First-principles data

GGA-PBEsol gives zinc-blende gallium phosphide(110) surface (7.7 Å film) an E_vac − E_VBM of 5.37 eV. Measurements on it find a surface ionisation energy of 6.01 eV ((110) face). r²SCAN predicts that the (010) surface of MgCd3S4 (P21/m) (3.8 Å film) has an E_vac − E_VBM of 5.66 eV. LDA gives Bi3SbS2Te4(010) surface (Cm, #8) (4.2 Å film) an E_vac − E_VBM of 4.90 eV. GGA-PBE predicts that B3 magnesium oxide(110) surface (9.6 Å film) has an E_vac − E_VBM of 5.52 eV. As measured, MgO (Fm-3m) has a surface ionisation energy of 6.7 eV (MIES).